Formula  Symmetry  Theory  Theoretical band gap [eV]  experiment
Sr3Ca2SnS6  Cmcm  HSE  1.2  -
U(BO3)2  P-3m1  HSE  2.9  -
BiCd2I7  C2  HSE  3.6  -
NiRhSe2  P-3m1  r²SCAN  0.0  -
RaBiO2I  Cmcm  HSE  3.9  -
Ni3Sn2O2  R-3m  GGA-PBEsol  0.0  -
KTaN2  P4/nmm  r²SCAN  0.5  KTaN2 (Pbca): band gap 2.5 eV (powder, diffuse reflectance)
Y12Ni5Cu2  Imm2  r²SCAN  0.0  -
normal spinel magnesium orthotitanate  -  GGA-PBEsol  4.5  -
BaAl2SiTe6  P1  HSE  2.3  -
Tl4MoO5  I4  DD-r2SCANH with spin-orbit coupling  3.0  -
Ni2MnGa  I4/mmm  GGA-PBE  0.0  Ni2MnGa (phase not stated): band gap 0 eV (metallic, no gap)